DFT results

[HSE06@PBE] HfSi5N8 (Pm), +3.6% biaxial strain in the (001) plane, other dimensions held: theoretical minimum direct band gap = 4.344 eV
[r²SCAN+rVV10] RaBaNH (R-3m): density = 6.53 g/cc, E_compound − E_competing phases = 9 meV/atom, cohesion energy = 3.39 eV per atom
[r²SCAN+U] KCo2F6 (F-43m): density = 3.67 g/cc
[GW (G₀W₀@PBE)] rutile-type silicon dioxide: theoretical band gap Eg = 8.3 eV [experiment: optical gap = 8.75 eV (single crystal, 290 K, optical absorption threshold)]
[PET-OMAD-S (machine-learned potential)] D019 GaTi3 (P63/mmc, hexagonal): ΔEf = -0.4 eV per atom
[r²SCAN+rVV10] Eu2TeBr2 (P-3m1, trigonal): density = 5.70 g/cc, E_compound − E_competing phases = 40 meV/atom, cohesion energy = 4.20 eV per atom
[DFT-HSE06] AgInS2 (AIS) (R-3m, rhombohedral): theoretical smallest direct band-gap energy Eg,dir = 0.92 eV [experiment: AgInS2 (chalcopyrite, I-42d): band gap = 1.9 eV]
[r²SCAN+U] CoNaF6 (R-3m, rhombohedral): maximum local magnetic moment = 1.52 μB, spontaneous magnetization = 0.00 T, lowest energy among non-FM spin configurations, referenced to FM = -4 meV per magnetic atom
[DFT-r2SCAN] AgReO4 (silver perrhenate) (Cmcm, orthorhombic): Fröhlich polaron coupling constant αe of conduction-band electrons = 3.48, large electron polaron binding energy = 100.4 meV, hole Fröhlich coupling constant α = 4.35, large-polaron binding energy Ep (holes) = 131.7 meV, average energy of the polar LO modes = 28 meV, clamped-ion dielectric constant ε∞ for polaron modeling = 3.64
[HSE06+D3] As2Se2S (Pmn21, orthorhombic): theoretical smallest direct band-gap energy Eg,dir = 1.17 eV, density = 4.76 g/cc, E_compound − E_competing phases = 57 meV/atom
[DFT-r2SCAN] PdCuSn2 (P-3m1): softest optical mode frequency at q = 0 (negative if unstable) = 116.3 cm⁻¹
[r²SCAN+U+rVV10] Mn2O5S (I41/amd, tetragonal): density = 3.78 g/cc, E_compound − E_competing phases = 61 meV/atom
[DFT-r2SCAN] KNiF2 (P4/mmm): maximum local magnetic moment = 1.06 μB, spontaneous magnetization = 0.00 T, lowest energy among non-FM spin configurations, referenced to FM = -49 meV per magnetic atom
[r²SCAN+rVV10] TiBiCsS4 (P21, monoclinic): density = 4.22 g/cc, E_compound − E_competing phases = 40 meV/atom, cohesion energy = 4.10 eV per atom
[r²SCAN+U] Ca2Fe2O5 (dicalcium ferrite) (P21/m, monoclinic): ΔEf = -2.4 eV per atom [experiment: Ca2Fe2O5 (Pnma): formation enthalpy = -511.3 kcal/mol, or -2.4636 eV/atom (298 K)]
[DFT-HSE06] CaLa2GeCl4 (R-3m): theoretical band gap Eg = 0.7 eV
[r²SCAN+rVV10] PdSeIBr (P-1): density = 5.90 g/cc, cohesion energy = 2.79 eV per atom
[r²SCAN with independent particles and HSE06's gap, at long wavelengths] Ba2SrNbO5(OH) (P1), gap: HSE06, wavelength: 1064, thickness: 500: zero-frequency IPA refractive index n(0) = 1.94, long-wavelength birefringence in the independent-particle approximation = 0.063
[DFT (LDA)] SnGeSeTe (Pmn21, orthorhombic): theoretical minimum direct band gap = 0.485 eV
[r²SCAN+rVV10] MoTaTe4 (R3m, rhombohedral): maximum local magnetic moment = 0.36 μB, spontaneous magnetization = 0.05 T, magnitude of the spin polarisation P at the Fermi energy = 8 %, lowest energy among non-FM spin configurations, referenced to FM = 0.0 meV per magnetic atom
[DFT-r2SCAN] CuNiZr4 (I422, tetragonal): density = 7.23 g/cc, E_compound − E_competing phases = 15 meV/atom, cohesion energy = 5.42 eV per atom, electronic DOS g(EF) = 0.93 per eV per atom
[DFT-r2SCAN] CuF3 (P6322): maximum local magnetic moment = 1.13 μB, spontaneous magnetization = 0.00 T, lowest energy among non-FM spin configurations, referenced to FM = -165 meV per magnetic atom
[DFT-r2SCAN] niobium iron antimonide half-Heusler, (110)-oriented surface, 4.2 Å film (remark: doubtful: the gap is so narrow that the bands may be crossed or inverted): theoretical minimum direct band gap = 0.251 eV
[DFT-r2SCAN] MnRuAs (Pnma): net magnetic moment μ = 0.0 μ_B/atom [experiment: MnRuAs (Fe2P type, P-62m): saturation moment per atom = 1.3 μB]
[vdW-DF] MoWTe4 (Pmma, orthorhombic), 2D slab, 1 layer: cleavage energy = 0.3 J/m^2
[PET-OMat-S (machine-learned potential)] TiSb2 (titanium diantimonide) (I4/mcm, tetragonal), +1.5% biaxial strain in the (001) plane: volume = 22 Å^3/atom [experiment: unstrained TiSb2 (I4/mcm): volume = 21.51 Å³/atom (293 K, diffraction)]
[GW (G₀W₀@PBE)] TiSiC2 (R3m, rhombohedral), +2% biaxial strain in the (0001) plane: theoretical minimum direct band gap = 2.010 eV
[PET-OMAD-S (machine-learned potential)] rocksalt niobium monocarbide (Fm-3m, cubic): bulk modulus B0 = 265 GPa [experiment: bulk modulus = 307 GPa (initial value from lattice parameter compression, shock-based marker pressure scale, high-pressure X-ray diffraction)]
[r²SCAN+rVV10] KLi2Ru2P2 (I4/mmm): volume = 21 Å^3/atom
[a learned potential, on slabs that it relaxed and DFT didn't] NdPO4 (neodymium orthophosphate) (P6222, hexagonal): flatness of the equilibrium crystal shape from slabs relaxed with a machine-learning potential rather than DFT = 1, equilibrium morphology sphericity (slabs optimised by ML potential, not by DFT) = 0.85
[DFT-PBE] Heusler LiAg2Sn (Fm-3m): net magnetic moment μ = 0.0 μ_B/atom
[DFT-HSE06] Tl2SnCl6 (thallium hexachlorostannate) (Fm-3m, cubic): theoretical band gap Eg = 3.5 eV